Simulation summary

r²SCAN+rVV10 run on Ge2As2Te5 (P-3m1, no. 164) finished: E_hull = 30 meV atom⁻¹, cohesive energy per atom = 2.98 eV atom⁻¹, ρ = 6.31 g/cc, formation energy E_f calculated with spin–orbit coupling (SOC) = 0.000 eV atom⁻¹; vs observed: density = 6.3 g/cm³ (trigonal, X-ray density)
r²SCAN run on rhombohedral calcium uranate finished: √⟨u_c²⟩ of Ca at 298 K = 0.071 Å, u_rms of Ca perpendicular to c at 298 K = 0.079 Å, √⟨u_c²⟩ of U at 298 K = 0.054 Å, u_rms of U perpendicular to c at 298 K = 0.055 Å, √⟨u_c²⟩ of O at 298 K = 0.076 Å, u_rms of O perpendicular to c at 298 K = 0.079 Å
r²SCAN run on SrZnIn3 (I4mm), (101) surface finished: surface energy per unit area = 0.7 J m⁻²
r²SCAN run on Dy3SnC (111) surface (Pm-3m, no. 221), top layer a half-occupied layer of C, then Dy3Sn finished: isotropic part of the surface stress tensor (positive for tension) = 0.9 N/m
r²SCAN run on Hf7ZrO16 (P-1, no. 2), evaluated at temperature T = 600 K finished: lattice thermal conductivity along the a axis = 5.0 W/m·K, b-axis lattice thermal conductivity = 5.2 W/m·K, c-axis lattice thermal conductivity = 4.7 W/m·K
a learned potential run on melt-quenched amorphous S64Sb24Si12 (remark: the network and its density may be an artifact of the potential) finished: mass density = 3.092 g/cc, total atom concentration = 35.056 atoms/nm³
r²SCAN+rVV10 run on cubic Mg2Si(110)/tetragonal AgInSe2(101) finished: work of interfacial separation = 1.02 J m⁻², smallest cross-interface atomic separation = 2.40 Å, interfacial dipole = -0.70 eV
r²SCAN with HSE06 band edges run on Cu2ZnSiTe3S (Cm, no. 8), sulfur vacancy, at the allowed chemical potentials that minimize its formation energy finished: formation energy E_f of the defect with charge 0 for a Fermi level at the top of the valence band = 2.12 eV
r²SCAN run on CaMg4Zn2 (P42/mnm, no. 136) finished: absorption cross section per particle volume (C_abs/V) for a small sphere immersed in water, 400 to 700 nm = 14 μm²/μm³, absorption cross section per particle volume (C_abs/V) for a small sphere immersed in water, 700 to 1350 nm = 2.6 μm²/μm³
r²SCAN+rVV10 run on melt-quenched amorphous SiO2/ZnO-doped SnO2 (10 mol% SiO2 and 10 mol% ZnO) (remark: a learned potential made the glass) finished: mass density = 6.105 g/cc, Young's modulus = 119 GPa, mean cation coordination number = 5.56, mean bond length = 2.033 Å, energy of formation = -1.84 eV atom⁻¹
HSE run on Li7Ni5O12 (C2) finished: calculated band gap = 2.0 eV
r²SCAN+rVV10 run on AsS2 (P21), (010) surface finished: surface energy per unit area = 0.2 J m⁻²
r²SCAN with HSE06 band edges run on CdGa4As4Se (R3m), interstitial H finished: (+/-) CTL above the VBM = 0.86 eV, (+/-) CTL below the CBM = 0.25 eV
r²SCANh, of the electrons alone, at long wavelengths run on baddeleyite-type NbON (P21/c) finished: optical birefringence = 0.292, real part of the refractive index = 2.936
GGA-PBEsol run on NaBaP3O9 (P212121, no. 19) finished: a-axis length = 5.797 Å, lattice constant c = 12.317 Å; vs observed: a = 5.785, b = 11.055, c = 12.278 Å (diffraction, on the paper's own axes)
r²SCAN run on wurtzite aluminum nitride, defect pair of a substitutional zinc impurity at the aluminum site and a substitutional zirconium impurity at the aluminum site finished: lowest energy found at a separation of 4.37 Å relative to the nearest-neighbor pair (charge state 0) = 0.22 eV
r²SCAN run on LaMg2Au4Al (R-3m) finished: n(Al 3p) per atom summed over filled states = 2.8, centroid of the occupied Al 3p PDOS (E_F = 0) = -4.16 eV
GGA-PBEsol run on Cd3Y4Fe2 (P2/m) finished: min. optical phonon freq. at Γ (imag. as negative) = 65.66 cm^-1
r²SCAN run on ZnMo2O7 (101) surface (P21, no. 4), top layer O, then O and Mo, from the bulk band edges finished: valence band maximum below the vacuum level = 9.0 eV
r²SCAN run on Cu13Ge3WS16 (P-43n) finished: 3d-projected local density of states at the Fermi level per eV per copper atom = 0.34, 4s-projected local density of states at the Fermi level per eV per germanium atom = 0.004, 4p-projected local density of states at the Fermi level per eV per germanium atom = 0.025, 5d-projected local density of states at the Fermi level per eV per tungsten atom = 0.23, 3p-projected local density of states at the Fermi level per eV per sulfur atom = 0.27
r²SCAN run on LaY3O6 (C2) (remark: signs depend on the cell's orientation) finished: ionic contribution to the Pockels coefficient r22 = -0.31 pm/V, ionic contribution to the Pockels coefficient r61 = 0.18 pm/V, ionic contribution to the Pockels coefficient r32 = -0.23 pm/V, ionic contribution to the Pockels coefficient r43 = -0.16 pm/V, ionic contribution to the Pockels coefficient r41 = 0.09 pm/V, ionic contribution to the Pockels coefficient r52 = 0.05 pm/V
r²SCAN with HSE06 band edges run on strontium bismuth niobate (Cmc21, no. 36), strontium on the bismuth site, at the allowed chemical potentials that minimize its formation energy finished: formation energy E_f of the defect with charge -1 for a Fermi level at the top of the valence band = 2.31 eV
r²SCAN run on CsCuAlF6 (Pnma, no. 62) finished: net magnetization = 0.0 μ_B/atom
r²SCAN+D3(BJ) run on WMo3Se8 (P-6m2, no. 187), -1.5% [11-20] uniaxial strain finished: strain energy = 2.693 meV atom⁻¹, tension-positive uniaxial stress = -2.856 GPa